K2NaScP2 in Ibam / r²SCAN / volume: 27.6 Å³ per atom
RbTl2AlF6 in Fm-3m / r²SCAN0 / volume: 17.2 Å³ per atom
Mn2NbVO6 in R3 / r²SCAN / volume: 11.2 Å³ per atom
germanium monohydride (GeH) in P-3m1 / r²SCAN+rVV10 / volume: 17.1 Å³ per atom
CaZn2P2 in P-3m1, under an applied pressure of 5 GPa / PET-MAD-S 1.6+D3(BJ) (machine-learned potential) / volume: 17.5 Å³ per atom; vs lab value: CaZn2P2 (P-3m1) at ambient pressure: volume = 19.31 Å³/atom (diffraction)
TaAl in Pm-3m / GGA-PBE / volume: 16.8 Å³ per atom
Sb6O13 in Imm2 / GGA-PBEsol / volume: 14.5 Å³ per atom
cobalt phosphorus trisulfide (CoPS3) in C2/m / r²SCAN / volume: 19.9 Å³ per atom
NbWC in Pmn21 / r²SCAN / volume: 13.1 Å³ per atom
3R-CaSi2 in R-3m, at 1 GPa / PET-MAD-S 1.6 (machine-learned potential) / volume: 22.1 Å³ per atom; vs lab value: CaSi2 (P-3m1) at ambient pressure: volume = 22.25 Å³/atom (diffraction)
Ac3Bi2Sb in P4/nmm / r²SCAN / volume: 40.5 Å³ per atom
AlB2-type magnesium diboride in P6/mmm, uniaxial [11-20] strain of -1% / RPBE / volume: 9.8 Å³ per atom; vs lab value: unstrained MgB2 (P6/mmm): volume = 9.68 Å³/atom (diffraction)
NbSiAs in P4/nmm / r²SCAN+SOC / volume: 16.2 Å³ per atom; vs lab value: volume = 16.04 Å³/atom (diffraction)
ordered Mg0.75Zn0.25O in Cm / PET-OMAD-S (machine-learned potential) / volume: 11.9 Å³ per atom
chalcopyrite LiInTe2 in I-42d / r²SCAN / volume: 33.4 Å³ per atom
α-boron, biaxially strained by -1% in the (0001) plane / optB86b-vdW / volume: 7.1 Å³ per atom; vs lab value: unstrained B (R-3m): volume = 7.32 Å³/atom (diffraction)
KCuCdTe2 in I-4m2 / r²SCAN+rVV10 / volume: 28.7 Å³ per atom
CsCuO in Cmcm / GGA-PBE / volume: 27.4 Å³ per atom; vs lab value: volume = 25.60 Å³/atom (diffraction)
Sr3Zn2In4P6 in R-3m / r²SCAN / volume: 24.4 Å³ per atom
aluminum phosphite (Al2(HPO3)3) in P63/m / r²SCAN / volume: 11.2 Å³ per atom; vs lab value: volume = 11.26 Å³/atom (291 K, diffraction)
GaAlP2 in P3m1, -1% uniaxial strain along [0001] / PET-OMat-S (machine-learned potential) / volume: 20.8 Å³ per atom
Ru5Pt in R32 / GGA-PBEsol / volume: 13.6 Å³ per atom
PbPtF8 in R-3, spin polarization neglected / r²SCAN+rVV10 / volume: 12.3 Å³ per atom
Ca2MnCdSb2F2 in P-4m2 / r²SCAN / volume: 21.0 Å³ per atom
fluorite-type PtSn2, uniaxial [111] strain of -3% / r²SCAN / volume: 22.5 Å³ per atom; vs lab value: unstrained PtSn2 (Fm-3m): volume = 22.25 Å³/atom (diffraction)
rutile-type iridium oxide, biaxially strained by -2.25% in the (100) plane / r²SCAN / volume: 10.5 Å³ per atom; vs lab value: unstrained IrO2 (P42/mnm): volume = 10.68 Å³/atom (diffraction)
alpha-diplatinum silicide, under an applied pressure of 3 GPa / GGA-PBEsol / volume: 15.1 Å³ per atom; vs lab value: Pt2Si (I4/mmm) at ambient pressure: volume = 15.49 Å³/atom (diffraction)
Rb2IrF6 in P-3m1 / GGA-PBE / volume: 17.7 Å³ per atom; vs lab value: volume = 16.45 Å³/atom (296 K, diffraction)
NbS2F2 in P-1 / r²SCAN / volume: 17.5 Å³ per atom
Rh2P in Fm-3m / GGA-PBE / volume: 14.2 Å³ per atom; vs lab value: volume = 13.85 Å³/atom (diffraction)
YbFe2Si2 in I4/mmm / r²SCAN / volume: 15.3 Å³ per atom
CaGa2As2 in R-3m, uniaxial [11-20] strain of +2% / PBE+D3(BJ) / volume: 23.3 Å³ per atom